composition, source, volume of the unit cell
"CeRhIn (P-62m, 9 atoms per cell)", measured, "200.3 Å³, or 22.25 Å³ per atom"